crystal, space group, method, remark, formation energy [eV per atom], experiment
cubic Ag3 Pd1, "Pm3̄m, #221", vdW-DF3-opt2, -, -0.06, -
monoclinic Cl2 F4 Tc1 Tl2, "C2/m, #12", DFT (r2SCAN), -, -1.92, -
hexagonal C8 Ge1 Si7, "P6₃mc, #186", HSE06+D3, -, -0.26, -
monoclinic Cl2 Mo1 O1, "C2/m, #12", hybrid DFT (HSE06), -, -1.35, formation enthalpy -1.37 eV/atom (298 K)
tetragonal Al1 Nb2 W1, "P4/mmm, #123", r²SCAN+SOC, -, -0.14, -
orthorhombic Ge4 Hf1 Zr1, "Amm2, #38", DFT (r2SCAN), -, -0.55, -
orthorhombic Al1 Co6 Ga5, "Cmmm, #65", DFT (r2SCAN), -, -0.25, -
Cu4Zn2SnGeSe8, C2, DFT (r2SCAN), -, -0.46, -
tetragonal Cu1 In3 Sb2 Te2, "P4̄m2, #115", PET-OMAD-S (machine-learned potential), -, -0.14, -
hexagonal B2 Cr1 Ir2 Ti1, "P6̄2m, #189", DFT (r2SCAN), -, -0.66, -
rhombohedral Al1 Ga4 P5, "R3m, #160", r²SCAN+rVV10, doubtful: it includes the strain energy of another functional's geometry, -0.56, -
rhombohedral Ag1 Ca1 Zn2, "R3m, #160", DFT (PBEsol), -, -0.19, -
karrooite (MgTi₂O₅), -, DFT (PBEsol), -, -3.07, "formation enthalpy -2509 kJ/mol (298 K, NIST-JANAF thermochemical tables)"
monoclinic N2 Sc1 Y1, "P2/m, #10", PET-OMAD-S (machine-learned potential), -, -1.94, -
orthorhombic As4 Pt4 Y3, "Immm, #71", hybrid DFT (HSE06), doubtful: it includes the strain energy of another functional's geometry, -1.19, -
cubic Ag1 Cu6 Sc12, "Im3̄, #204", DFT (r2SCAN), -, -0.17, -